Calculated properties

DFT-PBE gives Y2In (P63/mmc) a density of 5.68 g/cm³, an energy above competing phases of -3 meV/atom, a cohesive energy of 3.96 eV/atom and a states at Fermi level of 1.32 per eV per atom.
derived from G0W0@r2SCAN predicts that WOBr4 (I4) has a calculated mismatch between the G0W0 gap and 1.7 eV of 0.61 eV.
r2SCAN+rVV10 gives RbMn2AlO6 (P-31c) a density of 3.79 g/cm³, an energy above competing phases of 9 meV/atom and a cohesive energy of 5.29 eV/atom.
r2SCAN+rVV10 predicts that CuC5N3H4S (P21) (at 4 GPa) has a volume of 9.7 Å³/atom. Measurements on CuC5N3H4S (P21) at ambient pressure find a volume of 12.08 Å³/atom (293 K, diffraction).
DFT-PBEsol predicts that LaPt2 (Fd-3m) (on the lattice of YPt2) has a mean distance to the nearest neighbour of 2.840 Å and a mean distance from the La site to its 16 nearest neighbours of 3.184 Å.
a calculation of effective masses (r2SCAN on HSE06's structure, without spin-orbit coupling) gives rutile SnO2 (P42/mnm) a mean hole mass in r2SCAN of 1.58 mₑ, a density-of-states mass of the electrons of 0.22 mₑ, an electron mass in the lightest direction of 0.20 mₑ, an electron mass in the heaviest direction of 0.24 mₑ, a density-of-states mass of the holes of 1.51 mₑ and a hole mass in the lightest direction of 1.44 mₑ. In the lab, it shows an electron mass of 0.3 m_e (density-of-states).
DFT-PBEsol gives hcp Mg (P63/mmc) (at 8 GPa) a density of states within about 0.2 eV of the Fermi level of 0.363 states/eV per atom, a mean Fermi velocity of 9.674 10⁵ m/s, a Drude plasma energy (mean over directions) of 7.610 eV, a Drude plasma energy (in the basal plane) of 7.471 eV, a Drude plasma energy (along c) of 7.879 eV and a resistivity times mean free path, ρλ (mean over directions) of 9.599 10⁻¹⁶ Ω m².
DFT (r2SCAN) gives LiYbAs (P-62m) (no spin) a formation energy of -1.21 eV/atom.
rVV10 gives a (10-10) slab of PtPb (about 11 Å thick) (remark: doubtful: the k-mesh, or the interpolation on it, may be too coarse) a density of states within about 0.2 eV of the Fermi level of 0.514 states/eV per atom.
DFT (r2SCAN) predicts that Th6AuGe2 (I4/mcm) has a formation energy of -0.54 eV/atom.
DFT (r2SCAN) gives δ-AlO(OH) (Pmn21) a largest coupling of a longitudinal thickness vibration of 10.4 %, a largest longitudinal piezoelectric strain coefficient of 5.6 pC/N, a largest longitudinal piezoelectric stress coefficient of 1.95 C/m², a largest transverse coefficient e31,f of a clamped film of 1.28 C/m², a largest longitudinal piezoelectric voltage coefficient of 55.6 mV m/N and a largest harvesting figure e31,f²/ε of 17.6 GPa.
PBEsol, for one domain at 0 K gives BeSnF4 (Pmn21) a size of the longitudinal piezoelectric coefficient d along c of 24.0 pC/N.